With PBE, we obtain for ordered Cd0.5Zn0.5S (P3m1, trigonal) a volume of 23.0 Å³ per atom. Calculations on zinc hexafluorogermanate (Pnn2, orthorhombic) with HSE06 yield a volume of 13.5 Å³ per atom. Calculations on barium titanium sulfide (R-3m, rhombohedral) with r2SCAN yield a volume of 23.1 Å³ per atom. In the lab, BaTiS3 (P63/mmc) shows a volume of 22.92 Å³/atom (diffraction). Calculations on Na2LiF3 (Immm, orthorhombic) with PBE+D3(BJ) yield a volume of 11.0 Å³ per atom. With r2SCAN+rVV10, we obtain for Sn3IrPO4 (R3, rhombohedral) a volume of 15.2 Å³ per atom. Calculations on HgCdSSe (P3m1) with MACE-MPA-0 (machine-learned potential) yield a volume of 28.6 Å³ per atom. With LDA, we obtain for CuAu-ordered Ga2PAs (P-4m2) (-1% biaxial strain in the (001) plane) a volume of 20.9 Å³ per atom. With PET-OMAD-S (machine-learned potential), we obtain for α-titanium (-3.6% biaxial strain in the (0001) plane) a volume of 16.0 Å³ per atom. Measurements on unstrained Ti (P63/mmc) find a volume of 17.66 Å³/atom (diffraction). Calculations on B1 silicon carbide with PBE yield a volume of 8.3 Å³ per atom. When SiC (R3m) is measured, the volume is 10.33 Å³/atom (diffraction). With r2SCAN, we obtain for TiBe2CN (P-3m1, trigonal) a volume of 7.9 Å³ per atom. Calculations on Th(SeO3)(SeO4) (P21/c) (no spin) with r2SCAN yield a volume of 15.3 Å³ per atom. With PBEsol, we obtain for B1 cadmium oxide (+1.5% biaxial strain in the (111) plane) a volume of 13.1 Å³ per atom. As measured, unstrained CdO (Fm-3m) has a volume of 12.94 Å³/atom (diffraction). With PBE, we obtain for YSc6InN8 (C2/m, monoclinic) (+1.6% uniaxial strain along [001]) a volume of 12.3 Å³ per atom. Calculations on Yb4ScAlSi4 (P4/m, tetragonal) with r2SCAN yield a volume of 21.2 Å³ per atom. With PW91, we obtain for Sr2CaN2 (I4/mmm, tetragonal) a volume of 22.5 Å³ per atom. Calculations on tetragonal thallium indium ditelluride (I4/mcm, tetragonal) with r2SCAN yield a volume of 34.1 Å³ per atom. In experiments on TlInTe2 (I4/mcm), the volume is 32.28 Å³/atom (diffraction). With r2SCAN+rVV10, we obtain for Rb2Na3TlSe4 (P4_2/nnm, tetragonal) (no spin) a volume of 30.2 Å³ per atom. With r2SCAN, we obtain for IrPS (Pmn21) a volume of 15.6 Å³ per atom. With r2SCAN+U, we obtain for K2Ti3F10 (I4/mmm, tetragonal) a volume of 13.4 Å³ per atom. With PBEsol, we obtain for 2H-copper gallium oxide (P6_3/mmc, hexagonal) a volume of 10.9 Å³ per atom. In experiments on CuGaO2 (R-3m), the volume is 11.32 Å³/atom (diffraction). Calculations on Co2ScSi2 (I4/mmm) with PBEsol yield a volume of 13.3 Å³ per atom. Calculations on lithium tetrafluoroaluminate (C222_1, orthorhombic) with r2SCAN yield a volume of 10.9 Å³ per atom. With PET-MAD-S 1.6 (machine-learned potential), we obtain for VFeSb (F-43m) (at 4 GPa) a volume of 15.5 Å³ per atom. Calculations on ThHfN2F2 (P21) with HSE06 yield a volume of 15.6 Å³ per atom.